DFT results

According to r2SCAN, trigonal LiTe₂Y (#164) has a density of 5.02 g cm⁻³, a signed distance to the hull of all other phases (positive above) of 22 meV per atom and a cohesive energy of the solid of 4.08 eV per atom. According to r2SCAN, orthorhombic B₄MgY (#65) has a density of 4.01 g cm⁻³, a signed distance to the hull of all other phases (positive above) of 87 meV per atom, a cohesive energy of the solid of 5.56 eV per atom and a DOS(E_F) of 0.13 per eV per atom. At the r2SCAN level, orthorhombic BNV₃ (#63) shows a density of 6.02 g cm⁻³, a cohesive energy of the solid of 6.00 eV per atom and a DOS(E_F) of 0.482 per eV per atom. According to r2SCAN, RbRu2GeAs (I4mm) has a density of 6.24 g cm⁻³, a cohesive energy of the solid of 4.29 eV per atom and a DOS(E_F) of 0.59 per eV per atom. According to r²SCAN+U, tetragonal BeCo₄O₅ (#119) has a density of 5.04 g cm⁻³ and a signed distance to the hull of all other phases (positive above) of 72 meV per atom. According to r2SCAN, tetragonal B₂CCeOs₂ (#139) has a density of 12.03 g cm⁻³, a signed distance to the hull of all other phases (positive above) of 117 meV per atom, a cohesive energy of the solid of 7.03 eV per atom and a DOS(E_F) of 0.58 per eV per atom. At the r²SCAN+rVV10 level, tetragonal Ga₂MgTe₄ (#121) shows a density of 5.05 g cm⁻³, a signed distance to the hull of all other phases (positive above) of 19 meV per atom and a cohesive energy of the solid of 3.11 eV per atom. According to PBEsol, tetragonal CaP₂Rh₂ (#139) has a density of 6.690 g cm⁻³, an average nearest-neighbor distance of 2.449 Å, a cell parameter a of 3.979 Å, a c-axis lattice parameter of 9.650 Å and an avg. NN distance at the Rh site (4 neighbors) of 2.374 Å. In experiments on it, a = 4.018, c = 9.655 Å (ThCr2Si2-type collapsed tetragonal, single crystal, X-ray diffraction). According to r2SCAN, hexagonal BaO₆PbTe (#188) has a density of 6.30 g cm⁻³, a signed distance to the hull of all other phases (positive above) of -28 meV per atom and a cohesive energy of the solid of 4.33 eV per atom. According to r2SCAN, cubic rubidium tetrafluoroaurate(III) (RbAuF₄) (#221) has a density of 3.70 g cm⁻³, a signed distance to the hull of all other phases (positive above) of 46 meV per atom and a cohesive energy of the solid of 3.19 eV per atom. When RbAuF4 (KBrF4 type, I4/mcm) is measured, the density is 5.25 g/cm³ (powder, X-ray density). At the r²SCAN+rVV10 level, Cs3TeI (Pm-3m) shows a density of 2.92 g cm⁻³, a signed distance to the hull of all other phases (positive above) of 278 meV per atom and a cohesive energy of the solid of 2.46 eV per atom. At the r2SCAN level, Na13Sn3Se2 (I4/mmm) shows a density of 2.71 g cm⁻³, a signed distance to the hull of all other phases (positive above) of 73 meV per atom, a cohesive energy of the solid of 2.10 eV per atom and a DOS(E_F) of 0.30 per eV per atom. According to PBE, VCr4 (I4/m) (no spin) has a density of 7.25 g cm⁻³, a cohesive energy of the solid of 4.42 eV per atom and a DOS(E_F) of 0.53 per eV per atom. According to r²SCAN+U, LiNbO3-type FeO₃Sc (#161) has a density of 4.54 g cm⁻³. According to r2SCAN, Ti2TaGaC2 (P63/mmc) has a density of 8.01 g cm⁻³, a signed distance to the hull of all other phases (positive above) of -29 meV per atom and a DOS(E_F) of 0.34 per eV per atom. According to r2SCAN, CsMnVSe4 (I-4) has a density of 4.15 g cm⁻³ and a cohesive energy of the solid of 3.69 eV per atom. At the PBE level, tetragonal NiTaW₂ (#129) shows a density of 16.47 g cm⁻³, a signed distance to the hull of all other phases (positive above) of 20 meV per atom, a cohesive energy of the solid of 7.58 eV per atom and a DOS(E_F) of 0.36 per eV per atom. According to r2SCAN, tetragonal AgPPd₅ (#123) has a density of 10.42 g cm⁻³, a signed distance to the hull of all other phases (positive above) of 0 meV per atom, a cohesive energy of the solid of 4.15 eV per atom and a DOS(E_F) of 0.38 per eV per atom. According to r2SCAN, NpZrF8 (I4122) has a density of 6.44 g cm⁻³, a signed distance to the hull of all other phases (positive above) of 58 meV per atom and a cohesive energy of the solid of 5.67 eV per atom. At the HSE06 level, tetragonal Sr₃BC₂H (#123) shows a density of 3.83 g cm⁻³ and a signed distance to the hull of all other phases (positive above) of 259 meV per atom. At the r2SCAN level, Li12CaHg (Fm-3c) shows a density of 1.75 g cm⁻³, a signed distance to the hull of all other phases (positive above) of 29 meV per atom, a cohesive energy of the solid of 1.60 eV per atom and a DOS(E_F) of 0.46 per eV per atom. According to r2SCAN, monoclinic AsCu₂S₄Sb (#11) has a density of 4.64 g cm⁻³ and a cohesive energy of the solid of 3.38 eV per atom. According to r²SCAN+rVV10, trigonal CdMg₂Sb₂ (#156) has a density of 5.15 g cm⁻³, a signed distance to the hull of all other phases (positive above) of 10 meV per atom and a cohesive energy of the solid of 2.45 eV per atom. At the PBE level, hexagonal calcium monotelluride (CaTe) (#194) (no spin) shows a density of 4.18 g cm⁻³ and a cohesive energy of the solid of 3.68 eV per atom. Experimentally, CaTe (B1, Fm-3m) has a density of 4.33 g/cm³. Experimentally, CaTe (Fm-3m) has a cohesive energy of 662 kJ/mol (heats of formation). According to r²SCAN+rVV10, trigonal Ag₂Cl₆U (#147) has a density of 5.64 g cm⁻³, a signed distance to the hull of all other phases (positive above) of 28 meV per atom and a cohesive energy of the solid of 3.74 eV per atom. According to r²SCAN+U, SrLaFeO4 (P4/nmm) has a density of 6.00 g cm⁻³ and a signed distance to the hull of all other phases (positive above) of -16 meV per atom. At the r²SCAN+rVV10 level, tetragonal AcSbSeTe₃ (#129) shows a density of 7.26 g cm⁻³, a signed distance to the hull of all other phases (positive above) of 38 meV per atom, a cohesive energy of the solid of 3.79 eV per atom and a DOS(E_F) of 0.26 per eV per atom. At the r2SCAN level, orthorhombic Bi₃Rh (#62) shows a density of 11.77 g cm⁻³, a signed distance to the hull of all other phases (positive above) of 153 meV per atom, a cohesive energy of the solid of 3.09 eV per atom and a DOS(E_F) of 0.41 per eV per atom. Measurements on Bi3Rh (Pnma) find a density of 11.34 g/cm³ (powder, 293 K, annealed at 250 C, immersion in CCl4). According to r²SCAN+U, tetragonal LaLiO₂ (#123) has a density of 5.73 g cm⁻³ and a signed distance to the hull of all other phases (positive above) of 136 meV per atom. At the PBE level, monoclinic Ge₂PtTb₂ (#12) shows a density of 10.27 g cm⁻³, a signed distance to the hull of all other phases (positive above) of 18 meV per atom and a DOS(E_F) of 0.72 per eV per atom. At the r²SCAN+rVV10 level, Sr2SnS4 (Ama2) shows a density of 3.75 g cm⁻³, a signed distance to the hull of all other phases (positive above) of 20 meV per atom and a cohesive energy of the solid of 4.46 eV per atom. Experimentally, Sr2SnS4 (orthorhombic) has a density of 3.66 g/cm³ (alternative orthorhombic cell, X-ray density). At the r2SCAN level, monoclinic F₅MnNa (#15) shows a density of 3.08 g cm⁻³, a signed distance to the hull of all other phases (positive above) of 22 meV per atom and a cohesive energy of the solid of 4.03 eV per atom.